DFT results

Crystal & Space group & Theory & Atomic volume [Å3/atom] & expt. \\
\hline
orthorhombic TiOBr & Pmmn, no. 59 & rev-vdW-DF2 & 17.9 & volume 18.77 Å³/atom (diffraction) \\